First-principles data

Task: estimate the PET-OMAD-S (machine-learned potential) result for Ge3Pb6C in R3m.
Answer: lowest ω_opt(Γ) (< 0 if imaginary) 12.11 1/cm

Task: estimate the HSE result for Ca3Ag2Zn2P4 in P-3m1.
Answer: arithmetic mean of the Voigt and Reuss shear moduli 40.30 GPa, aggregate Young's modulus Y (VRH) 100.9 GPa, stiffness matrix element C11 145.6 GPa, stiffness matrix element C12 58.47 GPa, stiffness matrix element C13 30.92 GPa and stiffness matrix element C33 98.46 GPa

Q: What does r2SCAN+rVV10 give for Sr2MgP2 in Cmc2_1 (T = 300 K)?
A: The lattice heat conductivity is 3.6 W m⁻¹ K⁻¹, the lattice thermal conductivity κ_pure of isotopically pure material is 3.7 W m⁻¹ K⁻¹, the lattice contribution to the thermal conductivity with 100 nm grains is 2.3 W m⁻¹ K⁻¹, the thermal diffusivity of the lattice is 2.5 mm²/s, the heat capacity at constant volume (Cv) is 1.44 MJ/(m³ K) and the heat-capacity-weighted anharmonic phonon linewidth as a percentage of frequency is 1.5.

Task: estimate the r²SCAN result for Co4SnSe8 in F-43m.
Answer: Co RMS displacement per axis at 298 K 0.081 angstrom, Sn RMS displacement per axis at 298 K 0.084 angstrom and Se RMS displacement per axis at 298 K 0.086 angstrom

Task: estimate the B1WC result for ordered Mg0.5Zn0.25Cd0.25Te in Pm (+2.4% biaxial strain parallel to (001)).
Answer: computed lowest direct band-gap energy E_dir 2.108 eV

Task: estimate the r²SCAN result for face-centered cubic gold.
Answer: polycrystalline Poisson's ratio ν (Hill average) 0.443, polycrystalline P-wave velocity 3.093 km s⁻¹, polycrystalline shear wave velocity 0.991 km s⁻¹ and Debye temperature ΘD from the average sound velocity 129.1 K
In experiments on Au (Fm-3m), the Poisson's ratio is 0.42 (fcc), the longitudinal speed of sound is 3.24 km/s (polycrystal, 295 K), the transverse speed of sound is 1.2 km/s (polycrystal, 295 K) and the Debye temperature is 162 K (fcc).

Task: estimate the r²SCAN result for Li2In in Cmcm.
Answer: intrinsic resistivity at 300 K 15.0 micro-ohm cm

Task: estimate the r2SCAN+rVV10 result for ordered Ca3BiAs0.5P0.5 in P2_1/c (T = 300 K).
Answer: a-axis κph within one 100 nm crystallite 0.70 W m⁻¹ K⁻¹, lattice thermal conductivity along the b axis within a single 100 nm grain 0.74 W m⁻¹ K⁻¹ and c-axis lattice thermal conductivity of a single 100 nm grain 0.78 W m⁻¹ K⁻¹

Task: estimate the r2SCAN+U shifted to the HSE06 gap result for Li4Mn3FeO8 in R-3m.
Answer: refractive index n (λ → ∞) 2.34, electronic contribution to the dielectric constant 5.47, refractive index at 589 nm 3.56, optical birefringence (λ → ∞) 0.272, birefringence at 589 nm 0.282 and threshold energy for direct absorption of 1 per micrometer 2.08 eV

Q: What does r2SCAN+rVV10 give for anduoite (ruthenium diarsenide)?
A: The formation enthalpy is -0.47 eV/atom.

Task: estimate the vdW-DF3-opt1 result for ZrSi2-type hafnium disilicide.
Answer: mean density of states in a window of roughly ±0.2 eV centred on EF 0.250 states/eV per atom

Q: What does r²SCAN give for YFe4Ge2(110) in P4_2/mnm (outermost layer 2 Fe, subsurface Fe2Ge)?
A: The work function is 3.99 eV.

Task: estimate the r²SCAN result for beryllium telluride in F-43m (shear strain of +2.25% between the [110] and [001] directions).
Answer: εs 8.2

Q: What does LDA give for TiAu4 in I4/m?
A: The volume per atom is 16.3 Å³/atom.

Q: What does r2SCAN+rVV10 give for buckhornite (Pb2BiAuTe2S3)?
A: The Vzz at the Pb nucleus is -18.3 ×10²¹ V/m², the quadrupole asymmetry parameter for lead is 0.05, the Vzz at the Bi nucleus is -32.3 ×10²¹ V/m², the quadrupole asymmetry parameter for bismuth is 0.01, the absolute value of eQV_zz/h at the bismuth nucleus is 329 MHz and the highest Bi NQR frequency is 54.9 MHz.

Q: What does r2SCAN, against HSE06's band edges give for a hydrogen interstitial in wurtzite magnesium telluride in P6_3mc?
A: The EC − ED is 1.75 eV, the acceptor CTL w.r.t. VBM is 1.56 eV, the min(ET − EV, EC − ET) for the deepest defect level is 1.56 eV and the formation energy of interstitial H⁺ with the Fermi level at the valence band maximum is 0.54 eV.

Q: What does HSE give for the complex formed by a silicon-on-hafnium antisite and a titanium-for-hafnium substitution in hafnium orthosilicate in I4_1/amd (remark: another spin is within 0.1 eV)?
A: The μ_spin(q = -2) is 0 μ_B.

Task: estimate the r2SCAN + spin-orbit coupling result for K3Na2GaBr6 in C2/m.
Answer: spin-splitting energy ΔE (VB) 0.00 meV, valence-band spin-splitting coefficient α 0.00 eV Å, CB spin splitting 0.00 meV and spin-splitting strength α in the conduction band 0.00 eV Å

Q: What does HSE06 + spin-orbit coupling give for holes in gallium orthovanadate in I-4 (remark: The holes are so heavy that they may hop rather than move in bands, which the calculation assumes)?
A: The absolute Seebeck coefficient S(T = 300 K) at doping level N = 1e+18 cm⁻³ is 847 μV/K, the absolute Seebeck coefficient S(T = 300 K) at doping level N = 1e+19 cm⁻³ is 649 μV/K, the absolute Seebeck coefficient S(T = 300 K) at doping level N = 1e+20 cm⁻³ is 451 μV/K and the absolute Seebeck coefficient S(T = 300 K) at doping level N = 1e+21 cm⁻³ is 254 μV/K.

Task: estimate the r2SCAN+rVV10 result for Pd3Te8 in R-3.
Answer: per-atom electron population of the occupied Pd(4d) states 9.2, barycentre of the filled part of the Pd 4d band referenced to the Fermi energy -3.66 eV, per-atom electron population of the occupied Te(5s) states 1.9, barycentre of the filled part of the Te 5s band referenced to the Fermi energy -11.77 eV, per-atom electron population of the occupied Te(5p) states 4.1 and barycentre of the filled part of the Te 5p band referenced to the Fermi energy -3.65 eV

Q: What does HSE give for Lu2ZnSe4 in Fd-3m?
A: The computed VBM–CBM gap is 1.08 eV.

Task: estimate the HSE result for Ba3LaIrO6 in R-3c.
Answer: computed lowest direct bandgap 3.14 eV, computed band gap including spin-orbit coupling 2.76 eV and computed minimum direct band gap with spin-orbit coupling 2.87 eV

Q: What does r2SCAN+U give for Ca2BiMnO6 in Cmc2_1?
A: The Ca-projected mean phonon frequency is 209 1/cm, the Bi-projected mean phonon frequency is 115 1/cm, the Mn-projected mean phonon frequency is 362 1/cm and the O-projected mean phonon frequency is 400 1/cm.

Task: estimate the HSE result for aluminium titanate in Cc.
Answer: volume per atom 9.3 Å³/atom